We ran r²SCAN+rVV10 on GdCBr (C2/m) and found that its volume is 22.1 Å³ per atom.
When Sb on Te's site in CdInSbTe (R3m) (in the growth that favours it most) is calculated with r²SCAN+rVV10 with HSE06 band edges, the formation energy with Fermi level at valence band top (charge 0) is 0.62 eV and the formation energy with Fermi level at valence band top (charge -1) is 0.66 eV.
We ran r2SCAN meta-GGA on tetragonal GaPd4Sr2Ge3 (P-4m2, tetragonal) and found that its permittivity at 633 nm (ε1) is -13 and its permittivity at 633 nm (ε2) is 11.
When monoclinic ordered CoSb0.25As0.75 (Pm, monoclinic) is calculated with r²SCAN + spin-orbit coupling, the magnetic anisotropy constant is 0.067 MJ/m³ and the magnetic anisotropy energy is 0.012 meV per magnetic atom.
When orthorhombic TiBaO3 (C222_1, orthorhombic) is calculated with r2SCAN meta-GGA, the volume is 13.3 Å³ per atom. When TiBaO3 (R3m) is measured, the volume is 12.83 Å³/atom (diffraction).
We ran r²SCAN + spin-orbit coupling on monoclinic AlCdCuS3 (Cm, monoclinic) and found that its valence spin splitting is 2 meV and its conduction spin splitting is 0.00 meV.
When hexagonal CdYbLi (P-6m2, hexagonal) (-3% [11-20] uniaxial strain) is calculated with SevenNet-l3i5 (machine-learned potential), the energy relative to the unstrained cell is 2.723 meV/atom and the uniaxial stress, positive in tension is -1.041 GPa.
We ran HSEsol on trigonal Al4Be6Si8C11N4 (P3m1, trigonal) and found that its net magnetic moment is 0.00 μB per atom.
When monoclinic RaNpP2O8 (C2/c, monoclinic) is calculated with HSE06 hybrid DFT, the theoretical least direct gap is 3.84 eV.
We ran HSE06 hybrid DFT on CoInAs (Pmn21) and found that its theoretical band gap with spin-orbit coupling is 0.00 eV.
We ran HSE06 hybrid DFT on beta-MoB (Cmcm, orthorhombic) (biaxially strained by -0.8% in the (001) plane) and found that its density of states within about 0.2 eV of the Fermi level is 0.331 states/eV per atom, its mean Fermi velocity is 7.622 10⁵ m/s, its energy relative to the unstrained cell is 2.793 meV/atom and its mean in-plane stress, positive in tension is -5.722 GPa.
We ran r2SCAN meta-GGA on tetragonal Ag5ScLa4 (P4/mmm, tetragonal) and found that its resistivity times mean free path along worst axis is 20.8 ×10⁻¹⁶ Ω m².
When Fd-3m PrMg2(100) on Fm-3m KF(100) is calculated with r²SCAN+rVV10, the shortest distance across is 2.01 Å and the interface dipole is 2.82 eV.
We ran GGA-PBEsol on tetragonal Ta4N5 (I4/m, tetragonal) (compare: mixture) and found that its volume in PBEsol is 11.01 Å³ per atom and its formation energy in PBEsol is -1.261 eV per atom.
When Pd5Al3 (Pbam) (at 300 K) is calculated with r2SCAN meta-GGA (remark: metallic, and in good metals electrons carry most of the heat; the lattice part leaves out scattering by electrons, so may be too high), the electronic thermal conductivity by Wiedemann Franz at 300 K is 33 W/(m K), the lattice thermal conductivity (a) is 3.2 W/(m K), the lattice thermal conductivity (b) is 2.6 W/(m K) and the lattice thermal conductivity (c) is 3.0 W/(m K).
We ran r2SCAN meta-GGA on a neutral missing Ba atom in tetragonal Rh2BaGe2 (I4/mmm, tetragonal) (Ba-rich growth conditions) and found that its unrelaxed formation energy is 3.40 eV and its change of net moment is 0.0 μB.
We ran r2SCAN meta-GGA on hexagonal Sn6Au4Ba (P-6m2, hexagonal) and found that its states at Fermi level with spin-orbit coupling is 0.37 per eV per atom.
We ran r²SCAN shifted to the HSE06 gap on cubic ZrSrO3 (Pm-3m, cubic) and found that its onset of direct absorption at 10 per μm is 5.83 eV, its direct absorption at 589 nm is 0.00 per μm and its efficiency of an ideal solar cell 0.5 μm thick by direct absorption is 0.0 %.
We ran r2SCAN meta-GGA on tetragonal URh2O6 (P4_2/mnm, tetragonal) and found that its bulk over shear modulus is 3.39, its longitudinal sound speed is 6.08 km/s, its transverse sound speed is 2.80 km/s, its mean sound speed is 3.15 km/s, its Debye temperature is 412 K and its minimum lattice thermal conductivity is 1.3 W/(m K).
When N replacing O (site 4 of 8) in monoclinic ZnCdGeO4 (Cm, monoclinic) (12.5% N doping) is calculated with r²SCAN+rVV10, the net spin moment of the cell is 1 μB and the largest spin moment on one atom is 0.561 μB.
When a-SiNO (atomic ratio Si:N:O = 74:17:9, 2.383 g/cm3) is calculated with r²SCAN+rVV10 (remark: a learned potential made the glass), the Cahill-Pohl minimum thermal conductivity at 300 K is 1.1 W/(m K), the Cahill-Pohl minimum thermal conductivity at high temperature is 1.4 W/(m K), the longitudinal speed of sound is 7.81 km/s and the transverse speed of sound is 4.58 km/s.
We ran r2SCAN meta-GGA on hexagonal Ag2MgSr (P6_3/mmc, hexagonal) and found that its plasma frequency is 5.58 eV, its rms Fermi velocity is 8.32 ×10⁵ m/s, its resistivity times mean free path is 13.9 ×10⁻¹⁶ Ω m², its lowest plasma frequency is 4.21 eV, its highest plasma frequency is 6.15 eV and its resistivity times mean free path along best axis is 11.8 ×10⁻¹⁶ Ω m².
We ran r²SCAN+rVV10 with HSE06 band edges on a Cr2AlC(0001) contact on Si2N2O(100) (remark: this method failed a lab check: a barrier's change between two metals on one substrate) and found that its electron barrier is 4.10 eV and its hole barrier is 2.55 eV.
We ran r2SCAN meta-GGA on triclinic Zn8Cu2Mn (P-1, triclinic) and found that its net magnetic moment is 0.00 μB per atom.